V2Sn [I4/mmm] by DFT (PBEsol) -> bulk modulus B0 162 GPa
SrMg3Zn2 [P6/mmm] by DFT (r2SCAN) -> bulk modulus B0 40 GPa
RbLiTeF6 [P312] by DFT (PBEsol) -> bulk modulus B0 23 GPa
InPo [Pm-3m] by r2SCAN+rVV10 -> bulk modulus B0 43 GPa
LaPt4Ag [F-43m] by DFT (r2SCAN) -> bulk modulus B0 170 GPa
β-FeB [Pnma] by revTPSS -> bulk modulus B0 311 GPa; vs measured: bulk modulus 248 GPa (powder, X-ray diffraction in a diamond anvil cell to 24 GPa)
GaAlS3 [Cc] by DFT (PBEsol) -> bulk modulus B0 34 GPa
BaCu3Sn4O12 [Im-3] by r2SCAN+U -> bulk modulus B0 194 GPa
Ru4Al3Ge [Im-3m] by DFT-LDA -> bulk modulus B0 242 GPa
Ba2SrTe3 [Immm] by r2SCAN+rVV10 -> bulk modulus B0 34 GPa
CsRbIn2Br6 [Cm] by DFT (PBEsol) -> bulk modulus B0 6 GPa
Mg2FeAl3O8 [Imm2] by r2SCAN+U -> bulk modulus B0 203 GPa
CdZrZn2 [P4/mmm] by PET-MAD-S 1.6 (machine-learned potential) (remark: doubtful: it relaxed to a cell whose proportions differ from the given one's by over 8%) -> bulk modulus B0 86 GPa
Sr2Mn2SnO8 [C2/m] by r2SCAN+U -> bulk modulus B0 127 GPa
MgAu3Zn3 [R-3] by DFT (r2SCAN) -> bulk modulus B0 103 GPa
La2Ir2Ga [C2/c] by DFT (r2SCAN) -> bulk modulus B0 105 GPa
Ba3Ag2Zn2Sb4 [P-3m1] by r2SCAN+rVV10 -> bulk modulus B0 46 GPa
C14H20AuF12N2O2 [P2/c] by SevenNet-l3i5+D3(BJ) (machine-learned potential) -> bulk modulus B0 7 GPa
CaMgNiF6 [P-31c] by r2SCAN+U -> bulk modulus B0 85 GPa
AcN2 [C2/c] by DFT (r2SCAN) -> bulk modulus B0 102 GPa
CsBaAsS4 [Pnma] by r2SCAN+rVV10 -> bulk modulus B0 25 GPa
FePd6Cu [P4/mmm] by DFT-LDA -> bulk modulus B0 219 GPa
Au3TaS4 [P-43m] by DFT (r2SCAN) -> bulk modulus B0 37 GPa
La3Ir3Si7 [Amm2] by DFT (r2SCAN) -> bulk modulus B0 130 GPa
K3Cu3As2 [R-3m] by r2SCAN+rVV10 -> bulk modulus B0 30 GPa
V3O4 [I-43m] by DFT (r2SCAN) -> bulk modulus B0 124 GPa
Ti2Ir3Ru3 [P-3m1] by hybrid DFT (HSE06) -> bulk modulus B0 293 GPa
SrCuNiP2 [I-4m2] by hybrid DFT (HSE06) -> bulk modulus B0 106 GPa
BaMg2Au2Sn2 [R-3m] by DFT (r2SCAN) -> bulk modulus B0 54 GPa
Li2Cr(CO3)(PO4) [P21] by r2SCAN+U -> bulk modulus B0 81 GPa
Ta2V4InSn [P4/mmm] by DFT (r2SCAN) -> bulk modulus B0 148 GPa
SnGe3 [P-4m2] by DFT (r2SCAN) -> bulk modulus B0 61 GPa